With DFT-r2SCAN, we obtain for Ti3AgSr4O12 (Im-3m, no. 229) a V/N of 12.2 Å³/atom.

With r2SCAN+rVV10, we obtain for C12H11N3O2 (P-1, no. 2) a V/N of 9.2 Å³/atom.

Calculations on PdSr2BaO5 (Immm, no. 71) with DFT-r2SCAN yield a V/N of 15.3 Å³/atom.

With SevenNet-0 (machine-learned potential), we obtain for Al4Pt3Pd3Ca2 (Cmmm, no. 65) a V/N of 18.0 Å³/atom.

Calculations on Sn4Al2Ba3 (C2/m, no. 12) with DFT-r2SCAN yield a V/N of 32.5 Å³/atom.

With PET-OMat-S+D3(BJ) (machine-learned potential), we obtain for ZnMgO2 (R3m, no. 160) (under uniaxial strain of -1.5% in the [11-20] direction) a V/N of 12.0 Å³/atom.

Experiment gives Nb4N5 (I4/m) a volume of 11.28 Å³/atom (diffraction). With PET-MAD-S 1.6 (machine-learned potential), we obtain for Nb4N5 (I4/m, no. 87) a V/N of 11.2 Å³/atom.

Calculations on double perovskite RuGdBa2O6 with DFT-r2SCAN yield a V/N of 14.9 Å³/atom.

With r2SCAN+U+rVV10, we obtain for Hg2CuRb3Cl9 (C2/m, no. 12) a V/N of 26.9 Å³/atom.

Calculations on Mn2Be2Zn9As2Te10 (P3m1, no. 156) with r2SCAN+rVV10 yield a V/N of 25.6 Å³/atom.

With PET-OMat-S (machine-learned potential), we obtain for LaZn2In (Fm-3m) a V/N of 22.7 Å³/atom.

Calculations on CoPtSbO6 (P-31c) with r2SCAN+U yield a V/N of 11.1 Å³/atom.